First-principles data

[r²SCAN+rVV10] Mg(0001) (P6_3/mmc) covered by Ni3P(110) (I-4): work of separation = 2.23 J/m², shortest distance across = 2.44 Å, contact potential = 1.01 eV
[r²SCAN] YCo2ZnGe2 (yttrium cobalt zinc germanide) in P-3m1: energy of formation = -0.41 eV per atom
[r²SCAN+rVV10] C26H26BrN3O3 in P1: hole mass (at 8° from a) = 10 m_e, hole mass (at 15° from [1−1−1]) = 27 m_e, hole mass (at 19° from [01−1]) = 41 m_e
[WC] ZrNbSi2Bi2 in P4mm: density of states within about 0.2 eV of the Fermi level = 0.305 states/eV per atom
[TASK] ordered In0.5Ga0.5As in Pmm2: density of states within about 0.2 eV of the Fermi level = 0.321 states/eV per atom
[HSE06 + spin-orbit coupling] cinnabar (HgS) in P3_221, electrons: Seebeck coefficient at 900 K (doping 1e+18 per cm³) = -552 μV/K, Seebeck coefficient at 900 K (doping 1e+19 per cm³) = -356 μV/K, Seebeck coefficient at 900 K (doping 1e+20 per cm³) = -176 μV/K
[r²SCAN] Nb2BN in Cmcm: highest phonon frequency = 740 cm-1, mean phonon frequency = 380 cm-1, Debye temperature of the mean phonon frequency = 728 K, widest phonon gap = 82 cm-1, zero point energy = 70.6 meV/atom, isochoric specific heat at 298 K = 0.353 J/(g K)
[r²SCAN] monticellite (MgCaSiO4), (110) facet, top layer SiO, then 2 O and O: outer atoms move out from slab middle (O) = -0.06 Å, outer atoms move out from slab middle (Si) = -0.42 Å
[rVV10] Ge2H8N2 in P2_1/c: mean electron mass = 0.66 electron masses
[r²SCAN] Nb2W intermetallic in I4/mmm: interband ε2 (3 eV) = 21, interband ε2 (5 eV) = 27
[r²SCAN] CaAlTaO5 in C2/c: density = 5.41 g/cm³, cohesive energy = 6.80 eV/atom
[BEEF-vdW] SrPt2Cu3 intermetallic in P6/mmm: volume = 17.9 Å³ per atom
[r²SCAN+U] Ni5P6TeO24 in R3: nearest neighbours (P–O) = 1.49 Å, nearest neighbours (Te–O) = 1.88 Å, nearest neighbours (Ni–O) = 1.92 Å
[r²SCAN] Sr5Ag2F12 (strontium silver fluoride) in C2/m: nearest neighbours (Sr–F) = 2.34 Å, nearest neighbours (Ag–F) = 2.39 Å
[HSE] Sr2CaWO6 (strontium calcium tungsten oxide) in P2_1/c, promethium atom occupying a calcium lattice site (remark: further charges may be stable; 4f levels left out): transition level above valence band (+1/0) = 4.31 eV, transition level below conduction band (+1/0) = 0.32 eV
[PBEsol+DMFT] half-Heusler BiRhZr, +2% biaxial strain in the (001) plane: largest lasting moment of a d shell in the paramagnet = 0.000 μB, largest instantaneous moment of a d shell = 1.164 μB
[r²SCAN] SrAu6Sn2 intermetallic in P4/mmm: shear modulus = 16.0 GPa, Young's modulus = 45.2 GPa, Poisson ratio = 0.41, density = 12.6 g/cm³, hydrostatic bulk modulus = 83.5 GPa, universal anisotropy index = 2.3
[r²SCAN + spin-orbit coupling] SrAl2O4 (strontium aluminum oxide) in P6_3: r2SCAN gap with the coupling = 4.80 eV [measured: SrAl2O4 (P21): optical gap 6.5 eV (onset of fundamental absorption in VUV spectra)]
[r²SCAN] Ba2ScPt7As3 in I-4m2: plasma frequency = 2.38 eV, rms Fermi velocity = 3.40 ×10⁵ m/s, resistivity times mean free path = 32.0 ×10⁻¹⁶ Ω m², lowest plasma frequency = 1.59 eV, highest plasma frequency = 2.69 eV, resistivity times mean free path along best axis = 24.5 ×10⁻¹⁶ Ω m²
[r²SCAN] MoCo2B4 (molybdenum cobalt boride) in Immm, (001) facet, top layer Co, then B: outer atoms move out from slab middle (Co) = -0.10 Å
[HISS] L21 GaCo2Hf: density of states within about 0.2 eV of the Fermi level = 0.318 states/eV per atom, spin polarisation near the Fermi level = -35.55 %, largest spin moment on one atom = 1.792 μB
[r²SCAN+rVV10] C24H30O18P6Tb2 in P-1: elastic constant (C44) = 13.6 GPa, elastic constant (C55) = 9.1 GPa, elastic constant (C66) = 8.1 GPa, elastic constant (C14) = -0.4 GPa, elastic constant (C15) = 3.9 GPa, elastic constant (C16) = -1.3 GPa
[r²SCAN] PbMo6Se8 in R-3: elastic constant (C11) = 78.6 GPa, elastic constant (C12) = 50.2 GPa, elastic constant (C13) = 41.2 GPa, elastic constant (C33) = 170 GPa, elastic constant (C44) = 25.9 GPa, elastic constant (C14) = 4.0 GPa
[r²SCAN] TbAl2Ge2 in P-3m1: resistivity at 300 K (a) = 13 μΩ cm, resistivity at 300 K (c) = 110 μΩ cm